{"compound": "rock-salt lanthanum phosphide", "method": "PET-OMAD-S (machine-learned potential)", "bulk modulus K [GPa]": 68, "measured": "bulk modulus = 67 GPa"}
{"compound": "BaNiSn3", "space_group": "I4mm", "method": "GGA-PBE", "formation energy per atom [eV atom⁻¹]": -0.48}
{"compound": "CaBe(CO3)2", "space_group": "C2", "method": "HSE", "computed smallest valence-to-conduction band separation at the same k-point [eV]": 7.48, "density [g/cc]": 2.57, "formation energy ΔE_cp relative to the most competing phases [meV/atom]": 47}
{"compound": "AlCsTe4Zn2", "space_group": "Cmc2_1", "method": "r²SCAN", "computed energy gap [eV]": 1.13}
{"compound": "InNaSe2", "space_group": "R-3m", "system": "+2.4% biaxial strain in the (0001) plane", "method": "HSE06@PBE", "computed direct band gap [eV]": 1.982}
{"compound": "rock-salt NaBr", "space_group": "Fm-3m", "method": "r²SCAN", "computed energy gap [eV]": 4.94, "measured": "band gap = 7.5 eV (NaCl structure)"}
{"compound": "LaBr", "space_group": "R-3m", "method": "r2SCAN+rVV10", "density [g/cc]": 5.05}
{"compound": "NbSiTi", "space_group": "P3m1", "method": "GGA-PBEsol", "formation energy per atom [eV atom⁻¹]": -0.12}
{"compound": "silicon diphosphide", "space_group": "Pbam", "system": "freestanding sheet, 3 layers", "method": "PBE+D3(BJ)", "energy of cleavage [J m-2]": 0.47}
{"compound": "AsGa3P2", "space_group": "Imm2", "method": "GGA-PBEsol", "Voigt–Reuss–Hill shear modulus [GPa]": 49.80, "Hill-averaged Young's modulus [GPa]": 123.5, "ν_VRH": 0.240, "Vickers hardness predicted by an empirical model [GPa]": 7.520, "polycrystalline longitudinal sound velocity [km/s]": 5.640}
{"compound": "BiCsMg", "space_group": "P4/nmm", "method": "r²SCAN", "cell volume per atom [Å3/atom]": 38.7}
{"compound": "Mo2Ti3Zn", "space_group": "P-3m1", "method": "GGA-PBEsol", "line resistivity at 8 nm linewidth and 300 K (square cross-section) [uOhm cm]": 58.0}
{"compound": "S2SeSn2Te", "space_group": "P3m1", "system": "Bi_{Te}, under -2% of biaxial strain in the (0001) plane (on the ordered crystal's own axes), 1 in 4", "method": "LDA", "ΔE_sub [eV]": 0.04}
{"compound": "NaMgI3", "space_group": "C2/m", "method": "r²SCAN", "density [g/cc]": 3.59, "formation energy ΔE_cp relative to the most competing phases [meV/atom]": 42, "cohesive energy [eV atom⁻¹]": 2.60}
{"compound": "SbTeYZn", "space_group": "R3m", "method": "r2SCAN+rVV10", "cell volume per atom [Å3/atom]": 30.6}
{"compound": "NaCl-type lanthanum arsenide", "system": "temperature: 800", "method": "PET-MAD, by classical dynamics at 300 K", "linear expansion coefficient α at 300 K from uMLIP molecular dynamics [ppm/K]": 13.8}
{"compound": "bismuth", "space_group": "P6_3/mmc", "method": "PET-OMat-S (machine-learned potential)", "cell volume per atom [Å3/atom]": 31.0, "measured": "Bi (R-3m): volume = 34.99 Å³/atom (4 K, diffraction)"}
{"compound": "Li2SiO3", "space_group": "Cmc21", "method": "r²SCAN", "bulk modulus K [GPa]": 82}
{"compound": "AcGaO6Te", "space_group": "P312", "method": "HSE", "computed smallest valence-to-conduction band separation at the same k-point [eV]": 4.96}
{"compound": "NaPt", "space_group": "P6_3/mmc", "method": "r2SCAN+rVV10", "density [g/cc]": 7.71, "cohesive energy [eV atom⁻¹]": 3.53, "D(E_F) [per eV per atom]": 0.412}
{"compound": "potassium disulfide", "space_group": "P-62m", "method": "r2SCAN+rVV10", "density [g/cc]": 1.98, "formation energy ΔE_cp relative to the most competing phases [meV/atom]": -30, "cohesive energy [eV atom⁻¹]": 3.12, "measured": "density = 1.97 g/cm³"}
{"compound": "B19 MoIr", "space_group": "Pmma", "method": "r²SCAN", "density [g/cc]": 16.24, "formation energy ΔE_cp relative to the most competing phases [meV/atom]": -69, "cohesive energy [eV atom⁻¹]": 6.72, "D(E_F) [per eV per atom]": 0.65}
{"compound": "AgLa", "space_group": "Pm-3m", "system": "on the lattice of LaZn", "method": "GGA-PBE", "N(E) within ~0.2 eV of E_F [states/eV per atom]": 1.071, "mean Fermi speed [10⁵ m/s]": 4.648}
{"compound": "rock-salt titanium carbide", "space_group": "Fm-3m", "method": "r2SCAN+rVV10", "net spin moment [Bohr magnetons per atom]": 0.00}
{"compound": "VFe4Al8", "space_group": "I4/mmm", "system": "double counting: fixed, kelvin: 600", "method": "PBEsol+DMFT at 600 K with a fixed double counting", "magnetic-ion share of the DMFT DOS at the gap edge where that share is smaller (0 if gapless or if a wide band sets the gap) [%]": 0.0}
{"compound": "B4IrTa", "space_group": "Pmma", "method": "r²SCAN", "computed energy gap [eV]": 0.00}
{"compound": "MoP2Ti", "space_group": "P-6m2", "method": "GGA-PBEsol", "density [g/cc]": 5.94, "D(E_F) [per eV per atom]": 0.16}
{"compound": "silver selenide", "space_group": "Cmcm", "method": "HSE", "computed smallest valence-to-conduction band separation at the same k-point [eV]": 1.46, "density [g/cc]": 6.65, "formation energy ΔE_cp relative to the most competing phases [meV/atom]": -50, "measured": "Ag2Se (α, orthorhombic, P212121): density = 8.25 g/cm³ (pycnometric); Ag2Se (β, orthorhombic, P212121): band gap = 0.15 eV (bulk)"}
{"compound": "BBe2F2LiO3", "space_group": "P2_1", "method": "r²SCAN", "cell volume per atom [Å3/atom]": 10.2}
{"compound": "B3 beryllium selenide", "method": "GGA-PBEsol", "lattice constant a [Å]": 5.129, "density [g/cc]": 4.331, "average nearest-neighbor distance ⟨d_NN⟩ [Å]": 2.221, "shortest Se–neighbor distance in the first coordination shell [Å]": 2.221, "longest center-to-vertex distance in the Se coordination polyhedron [Å]": 2.221, "measured": "a = 5.139 Å (sphalerite, 298 K), density = 4.315 g/cm³ (sphalerite)"}
{"compound": "sodium hexafluorobismuthate", "space_group": "R-3", "method": "r2SCAN+rVV10", "minimum optical vibrational frequency [cm⁻¹]": 99, "ω_max(Γ) with LO–TO splitting [cm⁻¹]": 603, "total width of the hyperbolic bands [cm⁻¹]": 93, "frequency of the softest polar mode [cm⁻¹]": 122}
{"compound": "Sb2TeTh3", "space_group": "P4/mmm", "method": "r²SCAN", "net spin moment [Bohr magnetons per atom]": 0.09}